At the PBEsol level, V3Sb [Cmcm, #63] shows a cell volume per atom of 15 Å3/atom. Experiment gives V3Sb (Pm-3n) a volume of 14.71 Å³/atom (diffraction). According to r2SCAN, IrPdB [Fdd2, #43] has a cell volume per atom of 12 Å3/atom. Experiment gives it a volume of 12.26 Å³/atom (diffraction). According to r2SCAN, AlTi4N3 [P6_3/mmc, #194] has a cell volume per atom of 11 Å3/atom. Measurements on it find a volume of 11.33 Å³/atom (diffraction). According to r2SCAN, BaAgSeF [P4/nmm, #129] has a Froehlich coupling parameter of the electron polaron of 1.76, a polaron binding energy for electrons of 45 meV, an electron polaron mass of 0.47 m0, a hole Fröhlich coupling constant of 3.45 and a binding energy of the hole polaron of 94 meV.